First-principles data

Crystal  Symmetry  Case  measured  Method  Remark  Result
ordered Mg0.5Zn0.5S0.5Se0.5  R3m  -  -  PBEsol  -  D_calc 3.723 g/cm^3; average nearest-neighbour interatomic distance 2.415 Å; length of lattice vector a 3.965 Å; lattice parameter c 19.72 Å; average Mg-site bond length (4 nearest neighbors) 2.487 Å
ordered Mg0.5Zn0.5O  P-4m2  -0.8% biaxial strain in the (100) plane  -  PBEsol  -  me* 0.26 m0
Cs2C7N10  P1  -  -  r2SCAN+rVV10  -  shear elastic modulus 12 GPa; Young modulus 31 GPa
GaF3  R-3c  -  -  PBEsol  -  static dielectric constant κ 7
RbAuTe  Pmma  -  -  r2SCAN+rVV10  -  D_calc 6.41 g/cm^3; energy relative to the most stable decomposition products -52 meV/atom; crystal binding energy relative to isolated atoms 3.12 eV atom⁻¹
Rb2CrF4  P21/c  -  -  r2SCAN+U  -  D_calc 3.76 g/cm^3; energy relative to the most stable decomposition products 85 meV/atom
Li7CaCu  P4mm  -  -  r2SCAN  -  D_calc 1.32 g/cm^3; energy relative to the most stable decomposition products 41 meV/atom; crystal binding energy relative to isolated atoms 1.87 eV atom⁻¹; total DOS at the Fermi energy 0.46 per eV per atom
orthorhombic HoAlO3  -  -  -  HSE06  -  enthalpy of formation -3.5 eV atom⁻¹
(110)-oriented BaPdSi3 surface  I4mm  -  -  PBE  -  surface energy 0.7 J/m²
rock-salt NaBr  Fm-3m  -  density = 3.2 g/cm³ (cubic, 298 K), cohesive energy = 138.6 kcal/mol  r2SCAN  -  D_calc 3.24 g/cm^3; crystal binding energy relative to isolated atoms 3.01 eV atom⁻¹
Pb3GeS4  P-1  -  -  r2SCAN  without LO-TO splitting  highest optical phonon frequency at Γ 289 cm^-1
LaOI  P4/nmm  -  -  PBEsol  -  static dielectric constant κ 12
RbZr2F9  Pnma  -  -  HSE06  -  computed Eg 7.9 eV
Cs2AgAsBr6  Fm-3m  -  -  PBEsol  -  min. optical phonon freq. at Γ (imag. as negative) 25.86 cm^-1
(11-20)-oriented ScVC2 surface  R-3m  7.7 Å film  -  PET-OMat-S (machine-learned potential)  -  surface energy 2.4 J/m²
ScBP2  Cm  -  -  PBE  -  computed Eg 0.0 eV
ScCo2Ge  Fm-3m  -  -  r2SCAN  -  D_calc 7.43 g/cm^3; crystal binding energy relative to isolated atoms 4.75 eV atom⁻¹; total DOS at the Fermi energy 0.23 per eV per atom
BaYAgTe3  Cmcm  -  -  HSE06  -  computed minimum vertical gap between the valence and conduction bands 1.66 eV
Ti3AgN  Cmcm  -  -  r2SCAN  -  enthalpy of formation -0.8 eV atom⁻¹
MgHfN2  I41/amd  -  -  r2SCAN  -  maximum eigenvalue of the hole effective-mass tensor 0.741 m0; separation ΔE between the top valence band and the next lower band at the hole band edge 0.00 eV
Al5C3N  P63mc  compare: mixture  volume = 11.22 Å³/atom (diffraction)  LDA  -  DFT-LDA atomic volume 11.04 Å3/atom; LDA formation energy -0.436 eV atom⁻¹
hexagonal LaCl3  P63/m  -3% biaxial strain in the (0001) plane  unstrained LaCl3 (P63/m): band gap = 7.0 eV  WC  -  computed Eg 4.0 eV
MnGe(BO3)2  R-3  double counting: following, kelvin: 600  -  PBEsol+DMFT at 600 K with no U on the anions  -  percentage of magnetic-ion-derived states at the poorer edge of the DMFT gap Eg, reported as 0 if Eg is zero or set by a wide band 4 %
Cs4UO5  I4/m  -  -  PBEsol  -  V/N 25 Å3/atom
SrCoOSe  P63mc  -  -  r2SCAN+rVV10  -  net magnetic moment μ 0.0 μB per atom
KAg2VS4  Pma2  -  -  r2SCAN+rVV10  -  net magnetic moment μ 0.0 μB per atom
K6CuBiO2  C2/m  -  -  r2SCAN+rVV10  -  enthalpy of formation -0.9 eV atom⁻¹
CaSc3Zn8  Pmmm  -  -  r2SCAN+rVV10  -  enthalpy of formation -0.4 eV atom⁻¹
CaSiH  R-3m  -  -  r2SCAN+rVV10  -  V/N 17 Å3/atom
Cs4Na3Ac7O14  R3m  start: r²SCAN  -  G0W0 from r2SCAN  -  lowest direct Eg^QP (G0W0 from r2SCAN) 4.93 eV; Eg,dir − Eg (G0W0 on r2SCAN) 0.00 eV
V4WO13  Pmm2  -  -  PBEsol  -  computed Eg 1.3 eV
LuCrOSe2  C2/m  -  -  r2SCAN  the magnetic order is undecided  largest atom-resolved magnetic moment 2.83 Bohr magnetons; μ0M 0.41 T; spin polarization ratio at the Fermi energy (absolute value) 72 %; energy of the lowest non-ferromagnetic order relative to the ferromagnetic state 3 meV per magnetic atom